DFT results

Task: estimate the an estimate of Ce³⁺'s light (PBEsol ΔSCF and a learned potential's force constants) result for triclinic Y4Zr3O12 (space group P-1).
Answer: estimated Ce³⁺ Stokes shift 0.34 eV and estimated FWHM of each of the two Ce³⁺ emission bands at 300 K 251 meV

Task: estimate the an estimate of Ce³⁺'s light (PBEsol ΔSCF and a learned potential's force constants) result for cubic Ca3Al2Si3O12 (space group Ia-3d).
Answer: estimated Ce³⁺ Stokes shift 0.20 eV and estimated FWHM of each of the two Ce³⁺ emission bands at 300 K 191 meV